Computed values

1. La₃ScAl₂O₉ (#165): HSE calculated smallest valence-to-conduction band separation at the same k-point 5.82 eV, calculated electronic band gap Eg with SOC included 5.79 eV
2. Ba₄Ge₄O₁₁ (#26): r²SCAN calculated smallest valence-to-conduction band separation at the same k-point 0.51 eV, calculated electronic band gap Eg with SOC included 0.51 eV
3. GaAlO₃ (#155): HSE calculated smallest valence-to-conduction band separation at the same k-point 6.18 eV [measured: GaAlO3 (alloy, R-3c): band gap = 6.45 eV (film, XPS energy-loss onset)]
4. TeSe₂O₆ (#146): r²SCAN+rVV10 calculated smallest valence-to-conduction band separation at the same k-point 1.62 eV, calculated electronic band gap Eg with SOC included 1.33 eV
5. Fr2TlInF6 (Fm-3m): HSE calculated smallest valence-to-conduction band separation at the same k-point 5.93 eV, calculated electronic band gap Eg with SOC included 5.28 eV, calculated direct band gap with SOC 5.79 eV
6. Sr5Cr3O12F (P63): HSE calculated smallest valence-to-conduction band separation at the same k-point 2.37 eV
7. ZrNF (zirconium nitride fluoride) (#14): GW (G0W0@r²SCAN) calculated smallest valence-to-conduction band separation at the same k-point 3.99 eV, spectral weight of the quasiparticle peak at the VBM 0.77, quasiparticle weight at the conduction band minimum 0.80, calculated electronic band gap Eg with SOC included 3.53 eV, calculated direct band gap with SOC 3.99 eV
8. Eu₄N₂HBr (#166): HSE calculated smallest valence-to-conduction band separation at the same k-point 0.68 eV
9. Ca2BN2Cl (Pnma): HSE calculated smallest valence-to-conduction band separation at the same k-point 4.60 eV [measured: band gap = 3.99 eV (powder, diffuse reflectance)]
10. TcI₂Cl₂ (#71): HSE calculated smallest valence-to-conduction band separation at the same k-point 1.73 eV
11. PbIn₂Br₄ (#12): HSE calculated smallest valence-to-conduction band separation at the same k-point 1.36 eV, calculated electronic band gap Eg with SOC included 1.17 eV, calculated direct band gap with SOC 1.17 eV
12. antifluorite magnesium germanide (#225), geometry: r2SCAN: LC-ωPBE calculated smallest valence-to-conduction band separation at the same k-point 5.79 eV [measured: smallest direct gap = 1.64 eV]
13. Tl₂Cu₂ZrSe₄ (#12): r²SCAN calculated smallest valence-to-conduction band separation at the same k-point 0.25 eV, calculated electronic band gap Eg with SOC included 0.24 eV
14. KNiU2S4 (Cmcm): HSE calculated smallest valence-to-conduction band separation at the same k-point 0.70 eV
15. RbCaVBr₆ (#149): r²SCAN+U+rVV10 calculated smallest valence-to-conduction band separation at the same k-point 1.47 eV
16. SrAgTeF (#129): r²SCAN+rVV10 calculated smallest valence-to-conduction band separation at the same k-point 1.88 eV
17. CaCmV₂O₆ (#7): HSE calculated smallest valence-to-conduction band separation at the same k-point 1.86 eV
18. Cs₂Se₂O₇ (#15): HSE calculated smallest valence-to-conduction band separation at the same k-point 5.47 eV, calculated electronic band gap Eg with SOC included 5.43 eV
19. SiO₂ (silica) (#139): HSE calculated smallest valence-to-conduction band separation at the same k-point 7.26 eV, calculated electronic band gap Eg with SOC included 7.26 eV [measured: SiO2 (P42/mnm): optical gap = 8.75 eV (single crystal, 290 K, optical absorption threshold); SiO2 (phase not stated): band gap = 9.0 eV (indirect)]
20. SmVO4 (I41/a): HSE (remark: 4f levels left out) calculated smallest valence-to-conduction band separation at the same k-point 4.55 eV
21. NdYCu₂O₄ (#164): HSE (remark: 4f levels left out) calculated smallest valence-to-conduction band separation at the same k-point 3.95 eV
22. BaCd(SO₄)₂ (#12): HSE calculated smallest valence-to-conduction band separation at the same k-point 6.44 eV, calculated electronic band gap Eg with SOC included 6.35 eV
23. NaLi₂TlBr₆ (#146): HSE calculated smallest valence-to-conduction band separation at the same k-point 2.62 eV, calculated electronic band gap Eg with SOC included 2.46 eV, calculated direct band gap with SOC 2.48 eV
24. RbO₃ (rubidium ozonide) (#4): HSE calculated smallest valence-to-conduction band separation at the same k-point 3.40 eV